{"compound": "amorphous Ti0.5Hf0.3La0.2O1.9", "method": "r²SCAN+rVV10", "remark": "a learned potential made the glass", "specific mass [g/cm³]": 6.17}
{"compound": "moncheite (platinum ditelluride)", "method": "r²SCAN+rVV10", "volumetric mass density [g/cm³]": 9.97, "E_compound − E_competing phases [meV/atom]": -80, "cohesive energy E_c [eV atom⁻¹]": 4.14, "electronic density of states at the Fermi level N(E_F) [per eV per atom]": 0.40, "measured": "density = 10.16 g/cm³ (moncheite)"}
{"compound": "CuAu-ordered copper indium disulfide", "space_group": "#115", "system": "biaxially strained by +0.8% in the (001) plane", "method": "r2SCAN meta-GGA", "volume [Å3/atom]": 21.3, "measured": "unstrained CuInS2 (I-42d): volume = 21.04 Å³/atom (diffraction)"}
{"compound": "amorphous AlHfOxNy (Al:Hf = 54:46, O:N = 83:17)", "method": "r²SCAN+rVV10", "remark": "a learned potential made the glass; this method failed its lab check; its conductivities tend to be low", "harmonic Allen-Feldman heat conductivity at 300 K [W/m·K]": 0.856, "thermal diffusivity a (T = 300 K) [mm²/s]": 0.349}
{"compound": "BaPt2P3", "space_group": "#14", "method": "r2SCAN meta-GGA", "static relative permittivity": 28.8}
{"compound": "Hf2TcGa2", "space_group": "#127", "system": "(221) facet", "method": "r2SCAN meta-GGA", "vacuum work function [eV]": 4.26}
{"compound": "Zr4RuPd", "space_group": "#97", "system": "(310) facet", "method": "r2SCAN meta-GGA", "vacuum work function [eV]": 3.66}
{"compound": "MgMoRh2", "space_group": "P4/mmm", "method": "PET-OMAD-S (machine-learned potential)", "lowest q = 0 optical phonon frequency ν_opt (minus sign if imaginary) [cm⁻¹]": 137.2}
{"compound": "BiTaO4", "space_group": "Pnna", "system": "Bi vacancy", "method": "r²SCAN with HSE06 band edges", "(2+/3+) triple donor level above the valence band [eV]": 0.41, "(2+/3+) triple donor level below the conduction band [eV]": 4.05, "(+/2+) double donor level above the valence band [eV]": 0.93, "(+/2+) double donor level below the conduction band [eV]": 3.53, "(3-/+) transition level above the valence band [eV]": 1.18, "(3-/+) transition level below the conduction band [eV]": 3.27}
{"compound": "SrPd3O6", "space_group": "#65", "method": "r2SCAN meta-GGA", "V_zz at the Sr nucleus [×10²¹ V/m²]": -16.8, "EFG asymmetry (Sr)": 0.39, "magnitude of C_Q(Sr) [MHz]": 124, "highest ν_NQR(Sr) [MHz]": 20.4}
{"compound": "Y2Ru2Ga", "space_group": "#71", "method": "r2SCAN meta-GGA", "number of 4d electrons per yttrium atom in filled states": 1.9, "normalized first moment of the occupied Y 4d projected density of states about E_F [eV]": -2.16, "number of 4d electrons per ruthenium atom in filled states": 7.5, "normalized first moment of the occupied Ru 4d projected density of states about E_F [eV]": -2.02, "number of 4s electrons per gallium atom in filled states": 1.2, "normalized first moment of the occupied Ga 4s projected density of states about E_F [eV]": -6.85}
{"compound": "R-3m Bi2Te3(0001) on I222 Ag2BaSnSe4(100)", "method": "r²SCAN+rVV10", "ideal work of separation (W_sep) [J/m^2]": 0.24, "minimum interfacial distance [angstrom]": 3.56}